Within r2SCAN+rVV10 shifted to the HSE06 gap, BiTeAt (space group P3m1) is found to have a refractive index at 589 nm (across c) of 5.44 and a refractive index at 589 nm (along c) of 4.46.
Ga4NiMgO8 (space group R3m) was studied in r2SCAN+U, where its shear modulus equals 86.5 GPa, its Young's modulus equals 226 GPa, its Poisson ratio equals 0.31, its density equals 5.68 g/cm³, its hydrostatic bulk modulus equals 194 GPa and its universal anisotropy index equals 0.69.
Within r2SCAN+D3(BJ), HgMg5O6 (space group C2/m) is found to have a mean distance from Hg to its 2 nearest neighbours of 2.280 Å and a mean distance from Mg to its 2 nearest neighbours of 2.088 Å.
Sn4PdSe3 (space group Pm) was studied in r2SCAN+rVV10, where its mean Bader charge (Pd) equals -0.64 e, its mean Bader charge (Sn) equals 0.82 e and its mean Bader charge (Se) equals -0.89 e.
Experimentally, CuAlBr4 (P-42c) has an optical gap of 4.39 eV (powder, diffuse reflectance onset). CuAlBr4 (copper(I) tetrabromoaluminate) (space group P-42c) was studied in DFT-HSE06, where its calculated least direct gap equals 4.09 eV.
defect chalcopyrite ZnAl2Te4 (100) covered by cubic CoAl (100) was studied in r2SCAN+rVV10 with HSE06 band edges (remark: this method failed a lab check: a barrier's change between two metals on one substrate), where its electron barrier equals 1.81 eV and its hole barrier equals 0.38 eV.
Within DFT-r2SCAN, RuFe3Nb2 (space group P63/mmc) is found to have a largest atomic moment of 2.62 μB, a magnetisation of 0.00 T, a size of the spin polarisation at Fermi level of 0.00 % and a lead of parallel spins over the best other order of -57 meV per magnetic atom.
orthorhombic lithium titanyl phosphate was studied in DFT-r2SCAN, where its strongest infrared line equals 1023 cm-1, its strongest infrared line's intensity equals 1715 km/mol, its total infrared intensity equals 9274 km/mol and its highest polar longitudinal frequency equals 1187 cm-1.
Sc4COS2 (space group P2/m) was studied in DFT-r2SCAN, where its mean Bader basin volume (Sc) equals 10.0 Å³, its mean Bader basin volume (C) equals 17.6 Å³, its mean Bader basin volume (O) equals 14.2 Å³ and its mean Bader basin volume (S) equals 22.8 Å³.
Within r2SCAN+rVV10, tetragonal AlGaAs2 (100) [zincblende (110)] on top of palmierite-type Ba3P2O8 (0001) is found to have a work of separation of 0.22 J/m², a shortest distance across of 3.46 Å and an interface dipole of 0.36 eV.
Ir4MgLa2Ge3 (space group P-4m2) was studied in DFT-r2SCAN, where its volume equals 19 Å³ per atom.
Rh3Hf2Sc2 (space group R-3m) was studied in DFT-r2SCAN, where its states at Fermi level with spin-orbit coupling equals 0.38 per eV per atom and its cohesive energy with spin-orbit coupling equals 5.99 eV/atom.
In experiments on unstrained CuSiO3 (R-3), the volume is 15.50 Å³/atom (diffraction). CuSiO3 (copper metasilicate) (space group Pmma) (-1% (001) biaxial strain) was studied in r2SCAN+D3(BJ) (remark: not the ground state), where its volume equals 11 Å³ per atom.
Within DFT-HSE06, Fr2CoF6 (space group Fm-3m) is found to have a calculated band gap of 3.7 eV.
AlTiZrSc (space group P4/nmm) was studied in DFT-r2SCAN, where its states at the Fermi level per eV per atom of its element (Sc 3d) equals 0.78, its states at the Fermi level per eV per atom of its element (Zr 4d) equals 0.62, its states at the Fermi level per eV per atom of its element (Ti 3d) equals 0.99 and its states at the Fermi level per eV per atom of its element (Al 3p) equals 0.22.
Within DFT-HSE06, GaLaSi2 (space group P-3m1) is found to have a lowest optical phonon at the zone centre (negative if imaginary) of 64.48 cm⁻¹.